{"formula": "MgB7 (magnesium heptaboride)", "sg": "Imma", "xc": "r²SCAN+rVV10", "calculated energy band gap [eV]": 1.7, "experiment": "band gap = 1.9 eV (single crystal, UV-vis spectroscopy)"}
{"formula": "TiW3S6Se2", "sg": "R-3m", "xc": "hybrid DFT (HSE06)", "calculated energy band gap [eV]": 0.0}
{"formula": "Ba2HfS4", "sg": "I4/mmm", "xc": "HSE06+D3", "calculated energy band gap [eV]": 1.6}
{"formula": "Bi2Te2S", "sg": "C2/m", "xc": "optB86b-vdW", "calculated energy band gap [eV]": 0.2, "experiment": "Bi2Te2S (R-3m): band gap = 0.22 eV (polycrystal, from the Seebeck coefficient against temperature)"}
{"formula": "Zr3TlC", "sg": "Pm-3m", "case": "without spin polarization", "xc": "DFT (r2SCAN)", "calculated energy band gap [eV]": 0.0}
{"formula": "Ti2Pd9Ge", "sg": "P4/mmm", "xc": "DFT (r2SCAN)", "calculated energy band gap [eV]": 0.0}
{"formula": "Li3Sb (lithium antimonide)", "sg": "Fm-3m", "case": "+3% biaxial (001) strain at constant perpendicular cell length", "xc": "evGW0@PBEsol", "calculated energy band gap [eV]": 1.2, "experiment": "unstrained Li3Sb (β, Fm-3m): band gap = 1.25 eV"}
{"formula": "NaBaPaO4", "sg": "Imma", "xc": "hybrid DFT (HSE06)", "calculated energy band gap [eV]": 4.8}